First-principles data

Formula; Space group; System; Theory; Remark; Result; lab value
face-centered cubic aluminum; -; at 5 GPa; PBE+D4; -; volume 15 Å³/atom; Al (Fm-3m) at ambient pressure: volume = 16.41 Å³/atom (diffraction)
Ru3SnB; Pm-3m; -; DFT (PBE); -; "density 10.21 g/cm³; energy above competing phases 137 meV/atom; cohesive energy 5.98 eV/atom; states at Fermi level 1.20 per eV per atom"; -
LiPtAs; F-43m; -; r²SCAN, for the best-conducting or the mean polarisation; above a zero of ε1 at 2.95 eV that is too damped to count; energy of the lowest plasmon for the best-conducting or the mean polarisation 3.94 eV; -
LiGaGe; P63mc; -; r2SCAN meta-GGA; -; formation energy -0.3 eV/atom; -
actinium oxyiodide; P4/nmm; -; an optimally tuned hybrid (PBE-based); -; "tuned share of exact exchange at short range 46.0 %; spread of the Wannier function that it's tuned on 2.54 Å²"; -
ScGaN2; P3m1; -2% biaxial strain in the (0001) plane; MACE-MPA-0 (machine-learned potential); -; volume 13 Å³/atom; -
Th3ScPb3Bi; P3m1; -; r2SCAN meta-GGA; -; volume 33 Å³/atom; -
Zr4P4S; I4/m; -; r2SCAN meta-GGA; -; "width of the hyperbolic range of photon energy 0.00 eV; chroma C* 2; lightness L* 68; redness a* 2; yellowness b* -1; least plasma energy over polarisations 3.47 eV"; -
LaIr2As2; P4/nmm; -; r2SCAN meta-GGA; -; volume 19 Å³/atom; -
YCoNi; Imma; -; r2SCAN meta-GGA; -; "density 7.46 g/cm³; energy above competing phases 60 meV/atom; cohesive energy 4.71 eV/atom; states at Fermi level 0.71 per eV per atom"; -
K3Ti2O4F3; Fmm2; -; r²SCAN+rVV10; -; magnetic moment 0.0 μB/atom; -
AgPaF6; P42/m; -; r2SCAN meta-GGA; -; "density 6.32 g/cm³; cohesive energy 5.18 eV/atom"; -